evGW0@r2SCAN run on Cs2La2TeSe3 (P3m1), +3% biaxial strain in the (11-20) plane, other dimensions held finished: calculated smallest direct gap = 3.497 eV
r2SCAN run on GaAl4P5 (I-4, tetragonal), biaxially strained by +1% in the (110) plane, cell otherwise fixed finished: calculated smallest direct gap = 2.362 eV
r2SCANh+SOC run on Mg2CdZnS4 (Amm2, orthorhombic) finished: calculated smallest direct gap = 3.383 eV
HSE12 run on Ca2La2CuAgP4 (Cm, monoclinic) finished: calculated smallest direct gap = 1.085 eV, hole mass (harmonic mean over directions) = 0.356 m_e
HSE06 run on CaGeO3 perovskite (Pnma), -2.25% biaxial strain in the (100) plane finished: calculated smallest direct gap = 4.431 eV
PBEsol0 run on ZrSn3Se8 (P-3m1, trigonal), under +3.38% shear between [11-20] and [0001] finished: calculated smallest direct gap = 1.588 eV
HSE06 run on LiNbCoAl (F-43m, cubic), uniaxial strain ε = -2.4% along [110] finished: calculated smallest direct gap = 1.349 eV, median energy of the optical transitions = 2.886 eV, energy relative to the unstrained cell = 6.536 meV/atom, uniaxial stress, positive in tension = -6.721 GPa
r2SCAN run on HfZrTiSiO8 (I-4, tetragonal) finished: calculated smallest direct gap = 3.855 eV
mTASK run on BeMg3SeTeS2 (Cm), +0.8% uniaxial strain along [010] finished: calculated smallest direct gap = 5.153 eV
DD-r2SCANH run on Sr2CN2F2 (P-3m1) finished: calculated smallest direct gap = 6.884 eV
PBEsol run on Cs2SeF2Cl4 (I4/mmm, tetragonal), uniaxial strain ε = +1.5% along [110] finished: calculated smallest direct gap = 2.901 eV
rev-vdW-DF2 run on Al6Si5 (R-3c, rhombohedral), -2.4% biaxial strain parallel to (0001) finished: calculated smallest direct gap = 0.827 eV
HSE06 run on KCd2Zn2As3(11-20) (R-3m, rhombohedral), 8.4 Å thick finished: calculated smallest direct gap = 1.155 eV
HLE17 run on Pb2SnS2Te (P3m1, trigonal) finished: calculated smallest direct gap = 1.080 eV
HSE06 run on BaSb2O6 (barium metaantimonate) (C2/c, monoclinic) finished: calculated smallest direct gap = 4.170 eV
evGW0@r2SCAN run on tetradymite (Bi2Te2S) (R-3m) finished: calculated smallest direct gap = 0.743 eV; vs experiment: band gap 0.22 eV (polycrystal, from the Seebeck coefficient against temperature)
HISS+SOC run on Ca2AsI(11-20) (R-3m, rhombohedral), 6.5 Å thick finished: calculated smallest direct gap = 1.455 eV
HISS+SOC run on Mg2Cd3STe4(010) (Cm, monoclinic), 6.7 Å thick finished: calculated smallest direct gap = 2.847 eV
HSE06+D3(BJ) run on MoO2 (molybdenum(IV) oxide) (R3m, rhombohedral) finished: calculated smallest direct gap = 2.276 eV
TASK run on C19Cr2Fe3O19Sb2 (P-1, triclinic), uniaxial strain ε = -2% along [010] finished: calculated smallest direct gap = 1.935 eV
HSE06 run on LaGaO3 (lanthanum gallium oxide) (P63/mmc, hexagonal) finished: calculated smallest direct gap = 4.314 eV; vs experiment: LaGaO3 (Pnma): band gap 4.4 eV
PBEsol run on K2YO6I(110) (Fm-3m, cubic), 11.6 Å thick finished: calculated smallest direct gap = 1.590 eV
B3PW91 run on Cs2TeO2F4 (I4/mmm) finished: calculated smallest direct gap = 5.616 eV
HSE06 run on AgScTe2 (P-4m2, tetragonal) finished: calculated smallest direct gap = 2.607 eV